crystal & space group & method & theoretical E$_{gap}$ [eV] & measured \\
\hline
wurtzite LiI & - & PBE+SOC & 4.2 & LiI (P63mc): optical gap 6.12 eV (film, exciton spectrum) \\
cubic LiBa$_{2}$IO$_{6}$ & Fm-3m, No. 225 & HSE & 4.2 & - \\